Simulation summary

[r²SCAN] MgSO3 (R-3): slope of Eg versus pressure = -31.2 meV/GPa, calculated dE_g/d ln V = 2.46 eV, calculated volume deformation potential of the minimum direct band gap = 2.11 eV, bulk modulus −V(∂P/∂V) = 78.7 GPa
[r2SCAN+rVV10] Sb2Te3 (P-3m1, trigonal): slope of Eg versus pressure = -158 meV/GPa, calculated dE_g/d ln V = 4.56 eV, calculated volume deformation potential of the minimum direct band gap = 3.53 eV, bulk modulus −V(∂P/∂V) = 28.8 GPa; vs lab value: Sb2Te3 (alpha, rhombohedral, R-3m): bulk modulus = 36.1 GPa (powder, equation of state from earlier experiments)
[r²SCAN] AlMo4S8 (F-43m): slope of Eg versus pressure = -14.6 meV/GPa, calculated dE_g/d ln V = 1.43 eV, calculated volume deformation potential of the minimum direct band gap = 0.97 eV, d ln M/d ln V = 0.47, bulk modulus −V(∂P/∂V) = 97.8 GPa
[r²SCAN] AgHgPS4 (Pc, monoclinic): slope of Eg versus pressure = 38.9 meV/GPa, calculated dE_g/d ln V = -1.31 eV, calculated volume deformation potential of the minimum direct band gap = -1.68 eV, bulk modulus −V(∂P/∂V) = 33.8 GPa
[r2SCAN+rVV10] C21H44LiN3Si2 (P1, triclinic): slope of Eg versus pressure = 248 meV/GPa, calculated dE_g/d ln V = -2.24 eV, calculated volume deformation potential of the minimum direct band gap = -2.27 eV, bulk modulus −V(∂P/∂V) = 9.0 GPa
[r²SCAN] La2WN4 (Fddd, orthorhombic): slope of Eg versus pressure = 5.4 meV/GPa, calculated dE_g/d ln V = -0.63 eV, calculated volume deformation potential of the minimum direct band gap = -1.25 eV, bulk modulus −V(∂P/∂V) = 117 GPa
[r²SCAN] RbC4O2N2H3S (C2/m, monoclinic): slope of Eg versus pressure = -172 meV/GPa, calculated dE_g/d ln V = 2.45 eV, calculated volume deformation potential of the minimum direct band gap = 2.43 eV, bulk modulus −V(∂P/∂V) = 14.2 GPa
[r2SCAN+rVV10] SrAgScTe3 (Cmcm, orthorhombic): slope of Eg versus pressure = -39.8 meV/GPa, calculated dE_g/d ln V = 1.77 eV, calculated volume deformation potential of the minimum direct band gap = 1.32 eV, bulk modulus −V(∂P/∂V) = 44.4 GPa
[r2SCAN+U] MgV3O8 (C2/c, monoclinic): slope of Eg versus pressure = -21.1 meV/GPa, calculated dE_g/d ln V = 2.17 eV, calculated volume deformation potential of the minimum direct band gap = 2.30 eV, d ln M/d ln V = 0.33, bulk modulus −V(∂P/∂V) = 103 GPa
[r²SCAN] HfRuIrAl (F-43m, cubic): slope of Eg versus pressure = 6.1 meV/GPa, calculated dE_g/d ln V = -1.41 eV, calculated volume deformation potential of the minimum direct band gap = -1.60 eV, bulk modulus −V(∂P/∂V) = 230 GPa
[r²SCAN] ordered In0.75Al0.25P (P-43m, cubic): slope of Eg versus pressure = 89.7 meV/GPa, calculated dE_g/d ln V = -6.61 eV, calculated volume deformation potential of the minimum direct band gap = -6.61 eV, bulk modulus −V(∂P/∂V) = 73.7 GPa
[r²SCAN] K4Be3O5 (C2/c, monoclinic): slope of Eg versus pressure = 116 meV/GPa, calculated dE_g/d ln V = -5.54 eV, calculated volume deformation potential of the minimum direct band gap = -5.59 eV, bulk modulus −V(∂P/∂V) = 47.6 GPa